Simulation summary

We ran GW (G0W0@r2SCAN) on orthorhombic arsenic anhydride and found that its calculated band gap is 4.71 eV.
When monoclinic Al$_3$Cu$_2$Ti (space group Pm, no. 6) is calculated with GGA-PBEsol, the lowest optical phonon at the zone centre (negative if imaginary) is 108.7 cm⁻¹, the electron-phonon coupling constant λ is 0.274 and the electrons' mean free path at 300 K is 10.24 nm.
When Li4Fe2SiO7 (space group P-1) is calculated with r2SCAN+U, the calculated least direct gap is 2.53 eV.
We ran r²SCAN on the (311) surface of VRuAs (space group F-43m) (ending in V over As, from the bulk band edges) and found that its surface electron affinity is 4.40 eV.
We ran r²SCAN on monoclinic Sr(OH)Br (strontium hydroxide bromide) (space group C2/m, no. 12) and found that its volume is 20.8 Å³ per atom.
We ran r2SCAN+rVV10 on monoclinic Zr$_2$YO$_5$Cl (space group P2$_1$/c, no. 14) and found that its shear modulus is 58 GPa and its Young's modulus is 142 GPa.
When Zr5CN4 (space group R-3m) is calculated with r²SCAN, the bulk modulus is 255 GPa.
When monoclinic ordered In$_{0.75}$Al$_{0.25}$P$_{0.5}$Sb$_{0.5}$ (space group Cm, no. 8) is calculated with PET-OMAD-S (machine-learned potential), the lowest optical phonon at the zone centre (negative if imaginary) is 34.59 cm⁻¹.
When tetragonal In$_8$PdNa$_2$ (space group P4/mmm, no. 123) is calculated with r²SCAN, the unscreened plasma energy of free electrons is 6.28 eV, the least unscreened plasma energy over polarisations is 5.36 eV, the lowest plasmon is 11.27 eV, the plasmonic quality −ε1/ε2 at 633 nm is 1.4, the sunlight absorbed by an opaque piece is 18 % and the daylight through a 10 nm film is 18 %.
We ran r2SCAN with spin–orbit coupling on TlAcO3 (space group P21/m) and found that its valence spin splitting is 0.00 meV, its valence spin splitting coefficient α is 0.00 eV Å, its conduction spin splitting is 0.00 meV and its conduction spin splitting coefficient α is 0.00 eV Å.
When YAG (yttrium aluminium garnet) is calculated with r2SCAN0, the static dielectric constant is 10.4. Measurements on it find a static permittivity of 10.6 (300 K, whispering-gallery modes).
We ran r2SCAN and r2SCAN+rVV10 on monoclinic CuH$_{10}$C$_{10}$P$_2$O$_2$I (space group C2, no. 5) (remark: signs depend on the cell's orientation) and found that its Pockels coefficient (r32) is 1.52 pm/V, its Pockels coefficient (r61) is 1.08 pm/V, its Pockels coefficient (r12) is 0.82 pm/V, its Pockels coefficient (r22) is -0.68 pm/V, its Pockels coefficient (r41) is -0.55 pm/V and its Pockels coefficient (r63) is -0.52 pm/V.
When rhombohedral NbB$_3$ (space group R$\bar{3}$m, no. 166) is calculated with GGA-PBEsol, the elastic constant C33 is 404.8 GPa, the elastic constant C44 is 197.4 GPa, the Poisson's ratio (Hill average) is 0.193, the longitudinal speed of sound in a polycrystal is 9.711 km/s, the transverse speed of sound in a polycrystal is 5.989 km/s and the elastic Debye temperature is 920.2 K.
We ran GGA-PBEsol on monoclinic Ac$_2$LaNa$_3$Te$_6$ (space group C2/m, no. 12) and found that its hole mass (harmonic mean over directions) is 0.850 m_e, its shear modulus (Hill average) is 15.34 GPa, its Young's modulus (Hill average) is 38.78 GPa, its highest zone-centre vibration of the computed cell is 145.2 cm⁻¹, its energy of mixing from NaAcTe2 and NaLaTe2 in the R-3m structure is 1.698 meV/atom and its Poisson's ratio (Hill average) is 0.264.
When tetragonal Mn$_3$O$_4$ (manganomanganic oxide) (space group I4$_1$/a, no. 88) is calculated with HSE, the calculated band gap is 2.87 eV.
We ran r²SCAN on tetragonal Cr$_5$Mo$_4$ (space group I4/mmm, no. 139) and found that its largest spin moment within a sphere is 2.67 μB.
We ran r²SCAN on the (10-10) surface of CrNb4S8 (space group P63/mmc) (ending in half a plane of Nb over 2 S, 2 S, CrNb2, 2 S, 2 S, 2 Nb and 2 S) and found that its tensile surface stress averaged over directions is 0.7 N/m.
When RhF4 (space group P21/c) is calculated with r2SCAN+rVV10, the volume is 12.0 Å³ per atom.
We ran r2SCAN+U+rVV10 on monoclinic Cu$_2$AgK$_2$Cl$_6$ (space group C2/m, no. 12) and found that its mean Bader charge (K) is 0.88 e, its mean Bader charge (Ag) is 0.75 e, its mean Bader charge (Cu) is 0.64 e and its mean Bader charge (Cl) is -0.63 e.
When tetragonal Al$_2$Ni$_5$Fe (space group I4/mmm, no. 139) is calculated with EAM (force field), the bulk modulus is 95 GPa.
When tetragonal YbCmV$_2$O$_8$ (space group I$\bar{4}$m2, no. 119) is calculated with HSE, the calculated band gap is 3.98 eV.
We ran r2SCAN+rVV10 on monoclinic Mg$_3$Te$_2$O$_6$Cl$_2$ (space group C2/m, no. 12) and found that its gap slope with pressure is -190 meV/GPa, its calculated gap slope with log volume is 4.70 eV, its calculated least direct gap slope with log volume is 5.09 eV and its hydrostatic bulk modulus is 24.7 GPa.
When AgBiO3 (space group C2/m) is calculated with r²SCAN, the formation energy is -0.66 eV per atom.
When orthorhombic In$_2$PtCa (space group Cmcm, no. 63) is calculated with r²SCAN, the bulk modulus is 75 GPa.
When cubic NaBr(100) on top of tetragonal ThOTe(001), fit 2 is calculated with r2SCAN+rVV10 with HSE06 band edges, the valence offset (film less substrate) is -1.51 eV and the conduction offset (film less substrate) is 3.29 eV.
We ran r²SCAN on hexagonal ZrAl$_2$ (zirconium dialuminide) (space group P6/mmm, no. 191) and found that its volume is 17.9 Å³ per atom.
We ran r2SCAN+U on Sr2FePdO6 (space group R-3) and found that its log moment slope with log volume is 0.49 and its hydrostatic bulk modulus is 156 GPa.
We ran r2SCAN with HSE06 band edges on Tl on Pb's site in PbB4O7 (space group Pmn21) and found that its transition level above valence band (+1/0) is 1.09 eV, its transition level below conduction band (+1/0) is 4.54 eV, its transition level above valence band (0/-1) is 1.67 eV and its transition level below conduction band (0/-1) is 3.95 eV.
When MoSeTe (space group P-1) is calculated with rev-vdW-DF2, the volume is 23.5 Å³ per atom.
We ran DFT-LDA on tetragonal Zr$_2$Si (dizirconium silicide) (space group P4/nmm, no. 129) and found that its calculated band gap is 0.00 eV. Experiment gives Zr2Si (tetragonal, I4/mcm) a band gap of 0 eV (metallic, no gap).
We ran r2SCAN+rVV10 on the (102) surface of C12H10O2PbS2 (space group P21/c) (ending in H over 2 H, from the bulk band edges) and found that its surface ionization energy is 5.03 eV.
When Ta on Zr's site in ZrP2O7 (space group Pnnm) is calculated with r2SCAN with HSE06 band edges (remark: further charges may be stable; The perfect crystal gains by a distortion that a defect or a carrier set off in another calculation, so it is probably unstable at 0 K, and these numbers are for the undistorted form), the zero phonon line (hole capture at charge 0) is 4.76 eV, the relaxation energy (hole capture at charge 0) is 1.12 eV, the mean phonon energy (hole capture at charge 0) is 123 meV, the lower bound on the Huang Rhys factor (hole capture at charge 0) is 9.1, the classical barrier to nonradiative capture (hole capture at charge 0) is 2.97 eV and the emission peak if radiative (hole capture at charge 0) is 3.64 eV.